Computed values

According to PET-OMAD-S (machine-learned potential), tetragonal barium trisulfide (No. 113) has an average volume per atom of 23.8 Å³ per atom. Measurements on BaS3 (P21212) find a volume of 24.16 Å³/atom (diffraction).

At the DFT-PBE level, hexagonal V3CrCN3 (No. 187) (without spin polarization) shows a K_0 of 330 GPa.

According to DFT-r2SCAN, B2 MgAg (Pm-3m) (+3% biaxial strain in the (001) plane) (remark: doubtful: the k-mesh, or the interpolation on it, may be too coarse) has a lowest optical phonon frequency at Γ (imaginary shown as negative) of 190.5 1/cm, an ab-plane electron-phonon resistivity at 300 K of 4.178 micro-ohm cm, a phonon contribution to the c-axis resistivity at 300 K of 4.160 micro-ohm cm, an EPC constant λ of 0.260 and an electronic mean free path at T = 300 K of 23.57 nm. Experimentally, unstrained MgAg (Pm-3m) has a resistivity of 4.873 μΩ cm.

According to r2SCAN+U+rVV10, triclinic ScMn3O6 (No. 1) has an average volume per atom of 10.6 Å³ per atom.

At the r2SCAN+rVV10 level, trigonal ZrSn4Se10 (No. 164) shows an electron effective mass of 0.40 mₑ.

At the DFT-HSE06 level, orthorhombic plumbous oxide (No. 57) shows an average volume per atom of 21.7 Å³ per atom. Experiment gives it a volume of 19.22 Å³/atom (diffraction).

At the r2SCAN with independent particles and HSE06's gap, where absorption reaches 1 per μm level, tetragonal ULuO4 (No. 127) (gap: HSE06, wavelength: 589, thickness: 500) (remark: by direct transitions alone, 0.16 eV above the indirect gap) shows a photon energy at α = 1 × 10⁴ cm⁻¹ of 3.20 eV.

At the SevenNet-0+D3(BJ) (machine-learned potential) level, a sheet of InGaSe2 (Cm) (1 layer) shows a cleavage energy E_cl of 0.28 J/m^2.